Calculated properties

HISS predicts that orthorhombic La3CuGe3 (Imm2) (-2% (001) biaxial strain) has an average DOS within approximately ±0.2 eV of the Fermi level of 0.650 states/eV per atom, an energy relative to the unstrained structure of 8.982 meV atom⁻¹ and an avg. in-plane stress (+ = tension) of -3.078 GPa.

r²SCAN+rVV10 gives orthorhombic Ca2Sn(100) on orthorhombic Si2N2O(110) a W_sep of 2.32 J/m², a shortest interatomic distance across the interface of 2.42 Å and an interface dipole potential step ΔV of -1.08 eV.

r²SCAN with hybrid band edges predicts that a B0.9Ti0.1O1.55/4H-SiC stack (remark: a learned potential made the glass; this method failed a lab check: barrier for electrons) has a conduction band discontinuity (B0.9Ti0.1O1.55 relative to 4H-SiC) of 2.231 eV.

r²SCAN+rVV10 predicts that LiInThTe3 (Cmcm) has a volume per atom of 32.7 Å3/atom.

r2SCAN predicts that CuPdP2O7 (C2/c) (at 300 K) has a third-order force as a percentage of the second-order force for classical thermal displacements of 13, a 4ph percentage of the scattering rate of heat-carrying modes of 22 and a percentage contribution of tunneling to thermal conductivity of 6.

optB86b-vdW predicts that orthorhombic NaOsO3 (Pnma) has an E_f of -1.41 eV/atom.

r2SCAN predicts that In on the Au site in tetragonal Pd9Au2Ag (P4/mmm) (x_In = 25%) has an average DOS within approximately ±0.4 eV of the Fermi level of 0.958 states/eV per atom.

HSE06 gives a complex of Nb on the Hf site and S on the O site in monoclinic hafnia (P21/c) (remark: Nb_Hf–S_O(+7) may not be converged; a level of Nb_Hf–S_O may be missing) a metastable trap level E_t − E_v (6+/7+) of 1.26 eV and a metastable trap depth E_c − E_t (6+/7+) of 4.43 eV.

r2SCAN predicts that tetragonal Pb3ZrTi2O9 (P4/mmm) (pressurized to 1.5 GPa) has an electron effective mass of 0.78 m0.

r2SCAN gives monoclinic CaY3Co (C2/m) a net magnetization of 0.00 μB/atom.

r2SCAN predicts that tetragonal LaZnAs2 (P4/nmm) has a La 5d orbital occupancy per atom of 2.2, a La 4f orbital occupancy per atom of 0.2, a DOS-weighted average of E − E_F over occupied La 4f states of -2.32 eV, a Zn 3d orbital occupancy per atom of 10, a DOS-weighted average of E − E_F over occupied Zn 3d states of -8.91 eV and an As 4s orbital occupancy per atom of 1.6.

r2SCAN gives the (211) surface of cubic ZnIn2S4 (Fd-3m) (ending in half a plane of InS2 over ZnInS2) a perpendicular relaxation of the outermost indium atoms away from the slab's central plane of -1.93 Å and a perpendicular relaxation of the outermost sulfur atoms away from the slab's central plane of 0.37 Å.

LDA predicts that monoclinic TeSe2 (C2) (remark: doubtful: it relaxed to a cell whose proportions differ from the given one's by over 8%) has an E_f of -0.01 eV/atom.

r2SCAN predicts that orthorhombic YMnGa (Pnma) has a d_NN(Mn–Ga) of 2.61 Å and a d_NN(Y–Ga) of 3.06 Å.

r2SCAN gives monoclinic Sr2GeSi (P21/m) an average partial charge on strontium by Bader partitioning of 1.30 e, an average partial charge on germanium by Bader partitioning of -1.35 e and an average partial charge on silicon by Bader partitioning of -1.25 e.

MACE-MPA-0+D3(BJ) (machine-learned potential) gives orthorhombic ScCl3 (scandium(III) chloride) (Pmmn) a volume per atom of 24.6 Å3/atom. In the lab, ScCl3 (R-3) shows a volume of 26.11 Å³/atom (293 K, diffraction).

EAM (force field) predicts that orthorhombic CuPt (Pmma) has a volume per atom of 12.7 Å3/atom.

r2SCAN gives monoclinic InWO4Cl (C2/m) an energy above the hull (EAH) of 13 meV atom⁻¹, a cohesive energy of the solid of 5.31 eV/atom, a density ρ of 4.89 g/cm³ and an E_form (SOC) of -2.012 eV/atom.

rVV10 gives monoclinic Y4O4I3Br (Cm) a volume per atom of 23.4 Å3/atom.

PBEsol predicts that monoclinic Ti3Ga2 (C2/m) has a cell length a of 7.634 Å, a b-axis length of 4.411 Å, a cell parameter along the c axis of 5.275 Å, a density ρ of 6.039 g/cm³, an average distance from each atom to its closest neighbor of 2.634 Å and an average distance between Ga and its 14 nearest neighbours of 2.913 Å.

r2SCAN predicts that orthorhombic BaSr6Mg6 (Immm) has a real permittivity ε′ at 633 nm of -8.1 and an imaginary part of the dielectric constant at a wavelength of 633 nm of 6.3.

r2SCAN gives orthorhombic EuRuO4 (Pbcn) an electron effective mass m_n* (density of states) of 15 m0, a conduction-band effective DOS at room temperature of 1.4e+21 cm⁻³, an energy of the next same-spin conduction band above the lowest conduction band of 0.00 eV, a hole effective mass of 7.3 m0, a m*_DOS,h of 8.9 m0 and a valence band effective density of states N_v at room temperature of 6.7e+20 cm⁻³.

r2SCAN predicts that monoclinic MgAu4Al (C2/m) has a density of states at the Fermi energy including spin-orbit interaction of 0.27 per eV per atom.

r²SCAN with HSE06 band edges predicts that Mn at an interstitial site in bixbyite yttria has a N_unpaired (q = +4) of 3, a N_unpaired (q = +3) of 4, a N_unpaired (q = +2) of 5, a N_unpaired (q = +1) of 4 and a N_unpaired (q = -1) of 2.